{"formula": "Hg₄Te₂SeS", "sg": "I-42m", "xc": "r2SCAN+rVV10", "mercury 5d occupation number per atom": 10, "DOS-weighted average of E − E_F over occupied Hg 5d states [eV]": -6.91, "tellurium 5s occupation number per atom": 1.9, "DOS-weighted average of E − E_F over occupied Te 5s states [eV]": -11.26, "tellurium 5p occupation number per atom": 4.8, "DOS-weighted average of E − E_F over occupied Te 5p states [eV]": -2.38}
{"formula": "MgCuP", "sg": "Pnma", "case": "P self-interstitial, Δμ at the growth limit of lowest defect ΔH_f", "xc": "r2SCAN with HSE06 band edges", "defect formation energy at the valence band maximum (q = +1) [eV]": 3.48, "defect formation energy at the valence band maximum (q = 0) [eV]": 3.31, "defect formation energy at the valence band maximum (q = -1) [eV]": 3.32}
{"formula": "UZr₂TaC₄", "sg": "R3m", "xc": "r²SCAN", "B_0 [GPa]": 227}
{"formula": "Ba₂SrTe₃", "sg": "Immm", "xc": "r2SCAN+rVV10", "hole eff. mass (b direction) [mₑ]": 0.62, "effective hole mass parallel to a [mₑ]": 0.69, "m_h* along c [mₑ]": 0.70}
{"formula": "SrLuCuS₃", "sg": "Cmcm", "xc": "r²SCAN", "electronic band gap at the r2SCAN level without SOC [eV]": 1.55}
{"formula": "ScPd₁₄In", "sg": "P4/mmm", "xc": "r²SCAN", "In quadrupolar coupling constant C_Q (absolute value) [MHz]": 7.52, "frequency of the uppermost In NQR line [MHz]": 1.25}
{"formula": "Lu₃GaO₆", "sg": "R-3", "case": "temperature: 300, mass of: Lu, mass: 30.7", "xc": "Boltzmann equation in r2SCAN, with Lu's mass set to 30.7", "average lattice thermal conductivity at room temperature (BTE, r2SCAN) with the atomic mass of one element changed [W/m-K]": 10.88, "lattice thermal conductivity along the most conductive direction at room temperature (BTE, r2SCAN, atomic mass of one element changed) [W/m-K]": 11.10, "κ_lat along the lowest-conductivity axis (T = 300 K, BTE, r²SCAN, mass of one atomic species changed) [W/m-K]": 10.44, "ratio of κ_ph along the most conductive direction to that along the least conductive at room temperature with one element assigned a different mass (Boltzmann transport, r²SCAN meta-GGA)": 1.06, "r2SCAN BTE isotope-pure κ_ph at room temperature, averaged over directions, with one element assigned a different mass [W/m-K]": 10.91, "mean relative phonon linewidth at room temperature (BTE, r2SCAN, one element's mass changed) [%]": 1.39}
{"formula": "γ-MgAgSb", "xc": "r²SCAN", "E_f [eV per atom]": -0.27}
{"formula": "CdInPuBr₆", "sg": "P-31c", "xc": "r2SCAN+rVV10", "volume [Å³/atom]": 35.0}
{"formula": "Fr₂FeS₂", "sg": "Ibam", "xc": "r2SCAN+rVV10", "depth of the other spin channel's band edge below the valence band maximum [eV]": 0.50, "width of the fully spin-polarized energy window above the CBM [eV]": 0.35}
{"formula": "Pb₂TiSiO₆", "sg": "P4/mmm", "xc": "mBEEF", "E_f [eV per atom]": -2.19}
{"formula": "kappa-phase Zr₉Mo₄O₃", "xc": "r²SCAN", "zirconium 4d occupation number per atom": 2.9, "DOS-weighted average of E − E_F over occupied Zr 4d states [eV]": -1.92, "molybdenum 4d occupation number per atom": 5.3, "DOS-weighted average of E − E_F over occupied Mo 4d states [eV]": -2.23, "oxygen 2p occupation number per atom": 4.8, "DOS-weighted average of E − E_F over occupied O 2p states [eV]": -7.00}
{"formula": "K₆SnF₁₂", "sg": "R-3", "xc": "r²SCAN", "N(E_F) [per eV per atom]": 0.68}
{"formula": "TiSn₉O₂₀", "sg": "C2/m", "xc": "HSE", "theoretical energy gap [eV]": 3.27}
{"formula": "LiUSn₂S₅", "sg": "Cmc2₁", "case": "Mössbauer signal from 119Sn nuclei", "xc": "r2SCAN+rVV10", "average isomer shift relative to CaSnO₃ or SnO₂ [mm/s]": 3.56}
{"formula": "AgPbF₆", "sg": "P-1", "xc": "r²SCAN", "total magnetic moment per atom [Bohr magnetons per atom]": 0.00}
{"formula": "LiTiPdAl", "sg": "F-43m", "xc": "sX-LDA", "theoretical energy gap [eV]": 0.54}
{"formula": "Nb₂CuGa", "sg": "P4/mmm", "xc": "r²SCAN", "ω_p [eV]": 5.47, "Fermi velocity v_F (rms) [×10⁵ m/s]": 6.28, "ρλ [×10⁻¹⁶ Ω m²]": 10.9, "lowest plasma frequency ω_p [eV]": 3.58, "largest principal plasma frequency [eV]": 6.20, "product of resistivity and electron mean free path along the most favourable axis [×10⁻¹⁶ Ω m²]": 8.88}
{"formula": "Rb₂K₂HgAs₂", "sg": "R-3m", "xc": "r2SCAN+rVV10", "E_f [eV per atom]": -0.54}
{"formula": "FrScS₂", "sg": "R-3m", "xc": "r2SCAN+rVV10 shifted to the HSE06 gap", "theoretical absorption onset relative to the band gap [eV]": 0.61, "E_onset (direct absorption, α = 10/μm) [eV]": 3.34, "direct absorption coefficient at 589 nm [per μm]": 0.00, "maximum theoretical PV efficiency for a 0.5-micrometer-thick absorber (direct absorption only) [%]": 2.7}
{"formula": "ZnTeO₃", "sg": "Pbca", "xc": "r²SCAN", "volume [Å³/atom]": 14.4, "lab value": "volume = 14.46 Å³/atom (diffraction)"}
{"formula": "Tl₂SeOF₄", "sg": "Cmcm", "xc": "r2SCAN+rVV10", "in-plane electron mass [mₑ]": 0.38, "m*_DOS (electrons) [mₑ]": 0.59, "conduction-band effective DOS at room temperature [cm^-3]": 1.1e+19, "energy offset of the second conduction band from the first [eV]": 0.38, "valence-band hole effective mass [mₑ]": 1.2, "m_h* (∥ layers) [mₑ]": 0.84}
{"formula": "Cu(100) (Fm-3m)/BaO₂(001) (I4/mmm) stack", "xc": "r2SCAN+rVV10", "shortest nearest-neighbour distance across the interface [Å]": 1.94, "interfacial dipole energy [eV]": 0.57}
{"formula": "RbIrTe₂", "sg": "R-3m", "xc": "r2SCAN+rVV10", "m*_DOS (electrons) [mₑ]": 0.93, "conduction-band effective DOS at room temperature [cm^-3]": 2.3e+19, "energy offset of the second conduction band from the first [eV]": 1.14, "valence-band hole effective mass [mₑ]": 1.1, "hole DOS mass m_dh [mₑ]": 6.0, "effective density of states in the valence band at room temperature [cm^-3]": 3.7e+20}